Calculated properties

[GGA-PBEsol] Ca1 P4 Pd4 Sr1 (Cmmm): D(E) averaged from about 0.4 eV below to about 0.4 eV above EF = 0.379 states/eV per atom, Voigt–Reuss–Hill shear modulus = 54.86 GPa, E_Hill = 143.2 GPa, largest normal-mode wavenumber at the simulation cell's Brillouin-zone center = 409.1 cm⁻¹, mixing energy relative to SrPd2P2 and CaPd2P2 in the I4/mmm structure = 3.099 meV/atom, Poisson's ratio from the Hill-averaged bulk and shear moduli = 0.306
[GGA-PBE] Ge1 O3 Zn1 (Cm) (remark: doubtful): D(E) averaged from about 0.4 eV below to about 0.4 eV above EF = 0.034 states/eV per atom
[GGA-PBE] Co9 S8 (I4/mmm), zinc replacing cobalt (7-fold site), substituted fraction x = 1/18: D(E) averaged from about 0.4 eV below to about 0.4 eV above EF = 0.521 states/eV per atom
[GGA-PBE] CaMg4Y (P-6m2), -1.6% biaxial strain in the (0001) plane: D(E) averaged from about 0.4 eV below to about 0.4 eV above EF = 0.823 states/eV per atom
[r²SCAN] Ta (Im-3m): D(E) averaged from about 0.4 eV below to about 0.4 eV above EF = 1.236 states/eV per atom, Drude plasma energy ħω_p averaged over directions = 8.829 eV, bulk resistivity × MFP, directional mean = 4.344 10⁻¹⁶ Ω m² [experiment: plasma energy = 7.2 eV (295 K, Drude fit)]
[LDA (VWN)] TiWCN (P3m1), Ta substituting for W, 25% Ta: D(E) averaged from about 0.4 eV below to about 0.4 eV above EF = 0.553 states/eV per atom, net spin magnetization integrated over the cell = 0.005 μ_B, maximum spin magnetic moment on a single atom = 0.001 μ_B
[r²SCAN] Nb1 O1 (Pm-3m), neutral oxygen vacancy, 24-site supercell: D(E) averaged from about 0.4 eV below to about 0.4 eV above EF = 0.384 states/eV per atom
[rVV10] ordered AlP0.75Sb0.25 (R3m), iron replacing aluminum (site 4 of 4), substituted fraction x = 1/16: D(E) averaged from about 0.4 eV below to about 0.4 eV above EF = 0.168 states/eV per atom, spin polarization around the Fermi energy = -31.55 %, net spin magnetization integrated over the cell = 4.076 μ_B, maximum spin magnetic moment on a single atom = 3.015 μ_B